Simulation summary

Formula & Space group & Case & Theory & Atomic volume [Å^3/atom] & experiment \\
\hline
CsCaSb & P4/nmm & - & r2SCAN+rVV10 & 43 & - \\
LaPt$_3$Se$_4$ & Pm$\bar{3}$n & - & DFT-r2SCAN & 22 & - \\
Ni$_3$Te$_4$ & R$\bar{3}$m & - & PET-OMAD-S (machine-learned potential) & 20 & - \\
Rh$_2$Ga$_3$ & P$\bar{3}$m1 & - & DFT-r2SCAN & 15 & - \\
Au2RuO6 & P-4n2 & - & DFT-r2SCAN & 13 & - \\
tantalum pentoxide & Pmmn & +3% uniaxial strain along [010] & DFT-r2SCAN & 14 & unstrained Ta2O5 (Pmmm): volume 12.73 Å³/atom (diffraction) \\
FeVTe$_2$ & Pmna & - & r2SCAN+rVV10 & 24 & - \\
Mg$_4$Cu & C2/m & - & DFT-r2SCAN & 20 & - \\